First-principles data

Calculations on In3Ga2P2As3 in Cm with MACE-MPA-0 (machine-learned potential) yield a Debye temperature derived from elastic moduli of 266.7 K. Calculations on LiMg2RuH7 in P63/mmc, No. 194 with r2SCAN+rVV10 yield a compression modulus of 59 GPa. With r2SCAN+rVV10, we obtain for orthorhombic ScGe(111) covered by orthorhombic ScSi(111) a work of separation of 2.74 J/m2, a minimum distance across the interface d_min of 2.51 Å and a work function of ScSi minus that of ScGe of -0.0511 eV. With r2SCAN, we obtain for Na4PdU3N8 in C2/m, No. 12 a DOS effective mass md* of the conduction band of 5.4 m_0, an effective density of states in the conduction band at room temperature of 3.2e+20 per cm³, a gap to the next-higher conduction band of 0.20 eV, an effective mass of a hole (m*h) of 3.0 m_0, a hole DOS mass mdh of 5.5 m_0 and a valence-band effective DOS at room temperature of 3.2e+20 per cm³. Calculations on Ti3GaC in C2/m, No. 12 with r2SCAN yield a density of electronic states at εF of 0.67 per eV per atom. With DD-r2SCANH with spin-orbit coupling, we obtain for NaCa2IO6 in P21/c, No. 14 an Eg^dir − Eg (DD-r2SCANH) of 0.14 eV. Calculations on CrMo2O6 in P42/mnm, No. 136 with HSE06 yield a magnetic moment per atom of 0.0 μ_B/atom. With PBEsol, we obtain for LaCo2GeP in I4mm, No. 107 an electron-phonon coupling strength in the minority spin channel of 0.27 and a λtr (minority spin) of 0.27. Calculations on La2BiCuSe5 in Cmc21 with r2SCAN yield a r²SCAN bandgap excluding SOC of 0.74 eV. Calculations on rhombohedral BaTiO3 (+2.25% uniaxial strain parallel to [11-20]) with r2SCAN yield a lowest Γ-point phonon frequency excluding acoustic modes (imaginary reported as negative) of 99.13 cm⁻¹, an average high-frequency dielectric constant of 5.179 and a polarization-averaged long-wavelength refractive index of 2.276. In experiments on unstrained BaTiO3 (P4mm), the electronic permittivity is 5.8 (square of refractive index) and the refractive index is 2.4 (average). With LDA, we obtain for antifluorite Mg2Sn in Fm-3m an elastic tensor component C33 of 82.8 GPa, an elastic tensor component C44 of 35.9 GPa and an elastic tensor component C66 of 35.9 GPa. In experiments on it, the C44 is 36.6 GPa (sound velocities). With r2SCAN, we obtain for HfTi2As in Cmcm a N_5d(EF) of Hf in states/(eV·Hf atom) of 0.47, a N_3d(EF) of Ti in states/(eV·Ti atom) of 0.83, a N_4s(EF) of As in states/(eV·As atom) of 0.011 and a N_4p(EF) of As in states/(eV·As atom) of 0.039. With HSE06, we obtain for a (001) film of MnGaSn (thickness of about 12 Å, with substitution of the outermost Sn by Zn) (remark: doubtful) a spin polarization ratio near the Fermi energy of -2.91 %. With r2SCAN+rVV10, we obtain for SrMgSb2 in I4/mmm, No. 139 a density of electronic states at εF of 0.19 per eV per atom. Calculations on SrMg2Zn3 in Cmcm, No. 63 with r2SCAN yield a color coordinate L* of 88, a CIELAB red-green coordinate a* of -1, a CIE 1976 b* coordinate of 0.00 and a CIELAB chroma C* of 1. With r2SCAN+U, we obtain for a (001) slab of nickelblödite (Na2Ni(SO4)2·4H2O) (top layer O, then H, from the bulk band edges) a surface ionization potential of 7.2 eV. Calculations on CH4N2Se in P4/nmm, No. 129 (pressure: 1 GPa) with evGW0@r2SCAN yield a calculated direct band gap of 6.736 eV. With r2SCAN+rVV10, we obtain for cubic AlAs(110) covered by orthorhombic GeSe(100) a work of separation of 0.372 J/m2, a minimum distance across the interface d_min of 2.64 Å and an interface dipole potential step ΔV of -0.339 eV. With r2SCAN, we obtain for Ta4InC2As in P-6m2, No. 187 an average volume per atom of 15 A^3/atom. With r2SCAN+rVV10 with HSE06 band edges, we obtain for 1L-PbBi2Te4/1L-In2Se3-up (remark: this method failed a lab check: barrier for holes) a valence band step from PbBi2Te4 to In2Se3-up of -1.18 eV. Calculations on Ba3Rh2ZrO9 in P63/mmc, No. 194 with r2SCAN yield a mean Bader atomic volume of barium of 22.0 Å³, a mean Bader atomic volume of rhodium of 10.5 Å³, a mean Bader atomic volume of zirconium of 9.8 Å³ and a mean Bader atomic volume of oxygen of 12.5 Å³. Calculations on the H interstitial (H_i) in InGa3O6 in P-1, No. 2 with r2SCAN with HSE06 band edges yield a transition level ε(+/0) measured from the VBM of 3.73 eV and a transition level ε(+/0) measured down from the CBM of 0.03 eV. Calculations on C6H8CuIN2 in P21/c, No. 14 with r2SCAN+rVV10 yield a compression modulus of 20 GPa. With r2SCAN+U, we obtain for CsNiAsF6 in C2, No. 5 a calculated min. direct gap of 4.02 eV.